Computed values

DFT (r2SCAN) gives tetragonal BaN<sub>2</sub>Ti in P4/nmm, #129 a specific heat capacity at constant volume c<sub>V</sub> (T = 298 K) of 0.370 J/g·K.
As measured, CaO6Ta2 (Pnma) has a volume of 12.41 Å³/atom (diffraction). DFT (r2SCAN) gives trigonal CaO<sub>6</sub>Ta<sub>2</sub> in P-31m, #162 an average volume per atom of 13.3 A^3/atom.
r²SCAN+rVV10 shifted to the HSE06 gap gives tetragonal Se<sub>3</sub>Sr in P-42<sub>1</sub>m, #113 a theoretical absorption onset energy minus bandgap of 0.18 eV, a direct absorption edge (α = 10 μm⁻¹) of 2.73 eV, a direct-transition absorption coefficient α(589 nm) of 0.39 per μm and an ideal solar conversion efficiency of a 0.5 micron thick PV cell without phonon-assisted absorption of 17.7 %.
DFT (r2SCAN) gives Sr2PtAg3 in Cm an enthalpy of formation of -0.42 eV per atom.
DFT-PBEsol gives rhombohedral BN<sub>4</sub>SbSi in R3, #146 an average electronic part of the relative permittivity of 4.257, a directionally averaged long-wavelength refractive index of 2.063, an optical birefringence (extraordinary minus ordinary) of 0.018 and a lowest optical-branch frequency at the BZ center (negative for an imaginary mode) of -34.94 1/cm.
DFT (r2SCAN) gives orthorhombic IrMo<sub>5</sub>V<sub>6</sub> in Immm, #71 a CIELAB lightness of 81, a redness (a*) of 2, a b* value of 3 and a C* of 3.
DFT (r2SCAN) gives tetragonal LaNi<sub>2</sub>P<sub>2</sub> in I4/mmm, #139 ((001) biaxial strain, ε = +1%) an electronic density of states near the Fermi level (within about 0.2 eV) of 0.377 states/eV per atom, an unscreened plasma energy averaged over polarisation directions of 4.109 eV, a ħω_p,ab of 3.931 eV, an intraband plasma energy for polarisation parallel to the c axis of 4.442 eV, an orientation-averaged ρλ product of 15.28 10⁻¹⁶ Ω m² and a ρλ figure of merit for basal-plane transport of 16.90 10⁻¹⁶ Ω m².
DD-r²SCANH gives orthorhombic AlKSeTe in I2<sub>1</sub>2<sub>1</sub>2<sub>1</sub>, #24 (+2.4% uniaxial deformation along [010]) a theoretical direct band gap of 4.041 eV.
r²SCAN+SOC gives conduction electrons in hexagonal SSeW in P-6m2, #187 (remark: The undoped crystal's own electrons and holes change the coefficient by 10 μV/K or more up to 10¹⁹ per cm³ at 900 K, and the second set's often at heavier doping and lower temperature too. Those values hang on the gap, and on giving electrons and holes the same relaxation time. r2SCAN usually makes a gap too narrow. HSE06 gives these bands a gap of 0.98 eV) a max. power factor/τ (T = 300 K) of 8.5 ×10¹⁰ W/(m K² s), a max. power factor/τ (T = 600 K) of 23 ×10¹⁰ W/(m K² s) and a max. power factor/τ (T = 900 K) of 40 ×10¹⁰ W/(m K² s).
r²SCAN+SOC gives electrons in In2SnTe in I-42d (remark: The undoped crystal's own electrons and holes change the coefficient by 10 μV/K or more up to 10¹⁸ per cm³ at 600 K and up to 10¹⁹ at 900 K, and the second set's often at heavier doping and lower temperature too. Those values hang on the gap, and on giving electrons and holes the same relaxation time. r2SCAN usually makes a gap too narrow. HSE06 gives these bands a gap of 0.19 eV) a Seebeck coefficient at 600 K and a carrier concentration of 1e+18 cm⁻³ of -81 uV/K and a Seebeck coefficient at 600 K and a carrier concentration of 1e+19 cm⁻³ of -73 uV/K.
hybrid DFT (HSE06) predicts that triclinic F<sub>6</sub>PdSc in P-1, #2 has a theoretical VBM–CBM gap of 2.79 eV.
DFT-PBEsol predicts that an In-for-Ga substitution (InGa) (2-fold site) in tetragonal FeGa<sub>5</sub> in I4/mcm, #140 (1/20 substitution) (remark: doubtful) has a per-atom volume change ΔV/V<sub>0</sub> of 2.408 %.
DFT (r2SCAN) predicts that a neutral vacant Ti site (VTi) in cubic ordered Zr<sub>0.25</sub>Ti<sub>0.75</sub>N in Pm-3m, #221 (at the Ti-rich extreme) has an E<sub>f</sub> (unrelaxed) of 3.67 eV and a net magnetic moment change Δμ of 0.0 μB.
r²SCAN+U predicts that trigonal MnO<sub>9</sub>Sr<sub>3</sub>Ti<sub>2</sub> in P-3m1, #164 (at a temperature of 300 K) has a lattice heat conductivity of 7.7 W/(m·K), a lattice thermal conductivity κ<sub>pure</sub> of isotopically pure material of 7.7 W/(m·K), a κ<sub>lat</sub> (grain size 100 nm) of 6.6 W/(m·K), a lattice thermal diffusivity (D<sub>lat</sub>) of 2.7 mm²/s, a constant-volume volumetric heat capacity ρc_v of 2.83 MJ/(m³ K) and an anharmonic phonon line width in % of frequency (heat-capacity-weighted average) of 2.8.
r²SCAN, Reuss's bound at 300 K predicts that monoclinic CoS<sub>8</sub>Ti<sub>4</sub> in C2/m, #12 has a r2SCAN Reuss-averaged bulk modulus at 300 K of 56.6 GPa.
r²SCAN+rVV10 predicts that monoclinic AlCs<sub>2</sub>FeSe<sub>4</sub> in C2, #5 has an E_above_hull of 41 meV/atom, a cohesive energy E<sub>c</sub> of 3.77 eV per atom and a crystallographic density D<sub>x</sub> of 4.18 g/cm³.